Gd₅Bi₃ [Pnma, no. 62] | r²SCAN+rVV10 | cell volume per atom: 30.0 Å³/atom
lithium iodide (LiI) [Fm-3m, no. 225] | r²SCAN+D4 | cell volume per atom: 26.8 Å³/atom [experiment: volume 27.00 Å³/atom (diffraction)]
Ba2VInAl2S8 [P-42m] | r2SCAN meta-GGA | cell volume per atom: 27.1 Å³/atom
ZnGeC₈O₈N₁₂H₂₀Cl₄ [P-1, no. 2] | HSE06+D3 | cell volume per atom: 10.6 Å³/atom
Cu₅ZnGa₂ [P4/mmm, no. 123] | r2SCAN meta-GGA | cell volume per atom: 12.4 Å³/atom
galena (lead sulfide) [Fm-3m, no. 225] | AM05 | cell volume per atom: 26.0 Å³/atom [experiment: volume 25.91 Å³/atom (150 K, diffraction)]
HgBrI [Cmc2₁, no. 36], under an applied pressure of 4 GPa | r²SCAN+D3(BJ) | cell volume per atom: 29.3 Å³/atom
NaAgRhCl6 [P-31c] | r2SCAN meta-GGA | cell volume per atom: 22.6 Å³/atom
Bi₂MnF₁₂ [P1, no. 1] | r²SCAN+U | cell volume per atom: 13.4 Å³/atom
Er₃Ir₄Ge₁₃ [Pm-3n, no. 223] | r2SCAN meta-GGA | cell volume per atom: 17.9 Å³/atom
ordered Zr₀.₅Ti₀.₅Pd [P4/mmm, no. 123], under biaxial strain of -0.5% in the (001) plane | r2SCAN meta-GGA | cell volume per atom: 16.9 Å³/atom
Hf2Ti2N3 [Imm2] | MACE-MPA-0 (machine-learned potential) | cell volume per atom: 12.2 Å³/atom
ordered Al₀.₇₅Ga₀.₂₅Sb₀.₇₅P₀.₂₅ [R3m, no. 160] | DFT (PBEsol) | cell volume per atom: 26.6 Å³/atom
Pt₃In [P6₃/mmc, no. 194] | r2SCAN meta-GGA | cell volume per atom: 16.3 Å³/atom [experiment: Pt3In (Pm-3m): volume 15.86 Å³/atom (diffraction)]
Sc₄Si₇ [Fmm2, no. 42] | r2SCAN meta-GGA | cell volume per atom: 16.9 Å³/atom
CuNpO₂(TeO₃)₂ [P-1, no. 2] | r²SCAN+rVV10 | cell volume per atom: 14.8 Å³/atom
Cu2U3O8(CO3)2(OH)2·4H2O [P-1] | r²SCAN+rVV10 | cell volume per atom: 11.1 Å³/atom [experiment: volume 11.38 Å³/atom (diffraction)]
AcO [P3m1, no. 156] | r²SCAN+rVV10 | cell volume per atom: 22.9 Å³/atom
LiTi₃S₆ [P-3m1, no. 164] | r²SCAN+rVV10 | cell volume per atom: 17.8 Å³/atom
AgCu₂VSe₄ [P-42m, no. 111] | optB88-vdW | cell volume per atom: 24.7 Å³/atom
YCu₆O₈ [Fm-3m, no. 225] | r2SCAN meta-GGA | cell volume per atom: 13.1 Å³/atom
Cu₂HfTe₃ [C2/m, no. 12], -3.6% uniaxial deformation along [100] | BEEF-vdW | cell volume per atom: 25.3 Å³/atom [experiment: unstrained Cu2HfTe3 (C2/m): volume 24.42 Å³/atom (diffraction)]
PdAl₃ [P2₁/m, no. 11] | r2SCAN meta-GGA | cell volume per atom: 15.6 Å³/atom
calcium monophosphide (CaP) [C2/m, no. 12] | PET-OMat-S (machine-learned potential) | cell volume per atom: 22.7 Å³/atom
Ac6WO12 [R-3] | r2SCAN meta-GGA | cell volume per atom: 17.6 Å³/atom
C₉H₁₀BrNO [Cc, no. 9] | r²SCAN+rVV10 | cell volume per atom: 10.2 Å³/atom [experiment: volume 10.74 Å³/atom (173 K, diffraction)]
Rb₂PdSeS [C2/m, no. 12] | AM05 | cell volume per atom: 27.8 Å³/atom
Cd2ZnSSe2 [Cmc21], -1.2% uniaxial strain along [100] | Stillinger-Weber (force field) | cell volume per atom: 24.8 Å³/atom
Ca₅Au₂Sb₅ [C2/m, no. 12] | r²SCAN+rVV10 | cell volume per atom: 27.4 Å³/atom
ZrFeRhSi₂ [I-4m2, no. 119] | r2SCAN meta-GGA | cell volume per atom: 14.7 Å³/atom
lithium tantalate (LiTaO₃) [P-1, no. 2] | r2SCAN meta-GGA | cell volume per atom: 11.6 Å³/atom [experiment: LiTaO3 (R3c): volume 10.56 Å³/atom (diffraction)]
Cs2NbBr4I2 [I4/mmm] | DFT (PBEsol) | cell volume per atom: 36.1 Å³/atom